Computed values

DFT-HSE06 predicts that Zn at the Cu position in KCuH2 (I-42d, No. 122) (1 out of 8) has a calculated widest gap near the Fermi level of 3.346 eV and a calculated gap between filled and empty levels of 0.000 eV.
HSE06+D3(BJ) predicts that neutral antisite S on the Se sublattice (site 2 of 8) in TiSn4S2Se8 (P3m1, No. 156) (60 atoms per supercell) (remark: doubtful: the cells may differ in a second way, such as a distortion that only some of them made, so their differences needn't come from the stated change) has a calculated widest gap near the Fermi level of 0.832 eV and a calculated gap between filled and empty levels of 0.832 eV.
WC gives Ge at the In position (site 2 of 5) in In5Al2P7 (P1, No. 1) (1 out of 10) a calculated widest gap near the Fermi level of 0.972 eV and a calculated gap between filled and empty levels of 0.000 eV.
B3PW91 gives Br at the O position (site 1 of 2) in NiB2O4 (C2/c, No. 15) (6.25% Br substitution) (remark: not the ground state) a calculated widest gap near the Fermi level of 3.174 eV, a calculated gap between filled and empty levels of 3.174 eV, a net spin moment of the cell of 7 μB and a largest spin moment on one atom of 1.713 μB.
PBEsol+D3 gives Al2BP2As (I-4m2, No. 119) a calculated widest gap near the Fermi level of 0.537 eV and a calculated gap between filled and empty levels of 0.537 eV.
HSE06+D3 gives SnPt2S4Se2 (P3m1, No. 156) a calculated widest gap near the Fermi level of 1.246 eV and a calculated gap between filled and empty levels of 1.246 eV.
DFT-HSE06 gives Ga at the Si position (site 2 of 2) in GeSi2N4 (P2_1/m, No. 11) (25% Ga substitution) a calculated widest gap near the Fermi level of 3.598 eV, a calculated gap between filled and empty levels of 0.000 eV, a net spin moment of the cell of 1 μB and a largest spin moment on one atom of 0.390 μB.
In experiments on undoped Li2O (Fm-3m), the optical gap is 6.6 eV (optical absorption). DFT-HSE06 gives P at the Li position in alpha-Li2O (1 out of 32) a calculated widest gap near the Fermi level of 2.821 eV and a calculated gap between filled and empty levels of 2.821 eV.